Computed values

Within r²SCAN+rVV10 with HSE06 band edges, O on P's site in Sr3ScP3 [P21/c] (site 4e at 0.38 0.08 0.66, in the growth that favours it most) is found to have a ΔH_f (E_F = E_VBM + E_g/2) of 0.67 eV.

Within Boltzmann equation in r²SCAN, tetragonal SiS₂ is found to have a lattice thermal conductivity anisotropy ratio κ_max/κ_min at 300 K (BTE, r2SCAN) of 1.23, a r2SCAN BTE phonon thermal conductivity κ_ph in the direction of poorest heat conduction at 300 K of 13.50 W/(m·K), an average frequency-normalised phonon broadening at 300 K at the r2SCAN level of 0.5 % and a direction-averaged lattice contribution to the thermal conductivity at 300 K from Boltzmann transport theory at the r2SCAN level of 14.52 W/(m·K).

Within r²SCAN+D3(BJ), GeGaSbS [P3m1] is found to have a computed bandgap energy of 0.58 eV.

Within r²SCAN, Pr₂InGe₂ [P4/mbm] is found to have an interband ε_2 at 3 eV of 18 and an interband ε_2 at 5 eV of 8.0.

BaNb₄O₅F [P4/mmm] was studied in r²SCAN, where its visible transmittance T_vis at a film thickness of 10 nm equals 43 %, its energy width ΔE of the hyperbolic window equals 0.34 eV and its mean interband ε″ (800–2500 nm) equals 12.

Y₆Fe₂Zn [Immm] was studied in r²SCAN, where its heat of formation equals -0.03 eV per atom.

V₆NiGe [Pm3̄] was studied in r²SCAN, where its interband ε_2 at 3 eV equals 18 and its interband ε_2 at 5 eV equals 10.

Within r²SCAN, MgPdCu [P3] is found to have an average volume per atom of 14.3 A^3/atom.

La₂O₂Te [P6₃/mmc] was studied in r²SCAN, where its mean La on-site force constant equals 164 N/m, its mean O on-site force constant equals 104 N/m and its mean Te on-site force constant equals 89 N/m.

Within r²SCAN, GdVO₄ [I4₁/a] (remark: without LO-TO splitting) is found to have a highest optical phonon frequency at Γ of 847 1/cm. Experiment gives it a highest zone-centre phonon of 830 cm⁻¹ (Raman).

Within HSE, SbGaO₂Se [P4mm] (-1.5% biaxial strain in the (001) plane) is found to have a computed bandgap energy of 1.81 eV.

CaBiTiO₅ [P2₁/c] was studied in r²SCAN, where its heat of formation equals -2.43 eV per atom.